Simulation summary

| compound | symmetry | functional | incompressibility [GPa] | experiment |
|---|---|---|---|---|
| tetradymite-type Sb2SeTe2 | - | LDA | 42 | bulk modulus 44 GPa (powder, high-pressure X-ray diffraction) |
| Ba3FeN3 | P6_3/m | r²SCAN | 38 | - |
| MnCo2Cu2Be2Ga | P4/mmm | r²SCAN | 148 | - |
| caesium aluminate | Fd-3m | r²SCAN+rVV10 | 105 | - |